DFT results

* kawazulite (Bi₂Te₂Se), uniaxial [11̄00] strain of -0.75%: DD-r²SCANH calculated minimum direct band gap 0.678 eV; vs experimental value: unstrained Bi2Te2Se (R-3m): band gap 0.3 eV
* Sr2AuAl [P21/m]: r²SCAN ρλ along the worst axis 56.5 ×10⁻¹⁶ Ω m²
* Nd₂ONCl [P3m1, #156]: HSE (remark: 4f levels left out) calculated direct gap Eg^dir 3.56 eV
* InAu₂Ag₄ [Cm, #8]: GGA-PBEsol E_form -0.09 eV atom⁻¹
* HfZr3O8 [P-1]: r²SCAN ωLO,max 805 1/cm
* CrBiGeO₅ [P1̄, #2]: r²SCAN+U Néel transition temperature 19 K, TMF 28 K, paramagnetic Curie–Weiss temperature -10 K, total magnon bandwidth W_mag 5.7 meV, max. magnon speed 1.9 km/s, lowest spin-wave speed c_min 1.1 km/s
* HfS2 [P-3m1], on the lattice of PtS2: optB88-vdW C44 56.15 GPa, Poisson's ratio (Hill) 0.274
* NaGaTe2 [P-4m2], +0.5% biaxial strain in the (001) plane: r²SCAN cell volume per atom 34.3 Å³/atom
* Cs₃As₂Cl₉ [P3̄m1, #164]: r²SCAN+rVV10 energy separation ΔE to the next valence band 1.19 eV
* LiTaO2 [P63/mmc]: HSE calculated band gap Eg 2.72 eV
* SnBa₂S₃F₂ [Pnma, #62]: r²SCAN strongest IR peak position 255 1/cm, IR intensity of the most intense mode 506 km/mol, summed IR intensity ΣI_IR 2284 km/mol, ωLO,max 420 1/cm
* HgSc4As4Se [R3m]: r²SCAN effective mass of electrons 3.10 m_e
* Nb₃SnS₆ [P6₃22, #182]: r²SCAN Drude plasma frequency in the a direction 2.7 eV, plasma energy along the c axis 0.73 eV
* BiCa₂Ba₂AsO [I4mm, #107], temp. 300 K: r²SCAN+rVV10 median vg of heat-carrying phonons along the direction of lowest κ 1.6 km/s, median τph (heat carriers, lowest-κ direction) 38 ps
* Zr₃SiO₈ [I4̄2m, #121]: HSE calculated direct gap Eg^dir 5.91 eV, volumetric mass density 5.59 g cm⁻³, ΔE vs. competing phases 55 meV atom⁻¹
* WBr₃Cl [P1̄, #2]: HSE calculated direct gap Eg^dir 1.02 eV
* Mg₃Rb₄Cl₁₀ [I4/mmm, #139]: HSE calculated direct gap Eg^dir 6.38 eV, calculated band gap with SOC 6.00 eV
* CoPO4 [Pnma]: r²SCAN+U maximum sphere-projected spin moment 2.98 μ_B, splitting between spin-up and spin-down bands averaged over the top 1 eV of filled states 0.019 eV, average spin splitting in the lowest 1 eV of unoccupied states 0.006 eV; vs experimental value: ordered moment 3.1 μB (for Co, neutron powder diffraction)
* YTi7O12 [C2/c]: r²SCAN+U calculated direct gap Eg^dir 0.95 eV
* CdZnSe₂ [P4/mmm, #123]: WC N(E) within ~0.2 eV of EF 0.309 states/eV per atom, average electron speed at the Fermi level 3.809 10⁵ m/s
* Ti4CuGaN2 [P-6m2]: r²SCAN cell volume per atom 12.6 Å³/atom
* AlN(0001)A covered by HfS₂(0001): r²SCAN+rVV10 with HSE06 band edges valence band offset ΔEv (positive if lower in the substrate) 2.75 eV, conduction band offset ΔEc (positive if lower in the substrate) -1.05 eV
* monoclinic LaS₂, (100)-oriented surface: r²SCAN+rVV10 surface energy σ 0.74 J m⁻²
* Cu₅Co₂ [C2/m, #12]: PET-OMat-S (machine-learned potential) (remark: without LO-TO splitting) maximum zone-center phonon frequency (no LO-TO splitting) 260 1/cm
* Ru₂Si(001)/Cu₂SiSe₃(010) contact: r²SCAN+rVV10 with HSE06 band edges (remark: this method failed a lab check: a barrier's change between two metals on one substrate) Schottky barrier Φn 0.696 eV, Schottky barrier Φp 0.717 eV
* AlMn₂ [I4/mmm, #139]: r²SCAN 3d-projected local density of states at the Fermi level per eV per manganese atom 0.92, 3p-projected local density of states at the Fermi level per eV per aluminum atom 0.14
* Fe₃MnSi₄ [R3, #146]: r²SCAN cell volume per atom 11.1 Å³/atom
* AgMo₂O₁₃P₃ [P2₁/c, #14]: r²SCAN+U effective mass of electrons 6.20 m_e
* InCu₂La₂ [P4/mbm, #127]: r²SCAN energy below which phonons contribute half of the electrical resistivity at 77 K 6.9 meV
* Y₄N₃F [Cmmm, #65]: r²SCAN Y–N nearest-neighbor distance 2.36 Å, Y–F nearest-neighbor distance 2.52 Å
* In₃IrRhZr₃ [P6̄, #174]: r²SCAN high-energy cut-off of the phonon spectrum 30 meV
* La10Sn3Sb3 [P-62m]: r²SCAN-L N(E) within ~0.4 eV of EF 1.036 states/eV per atom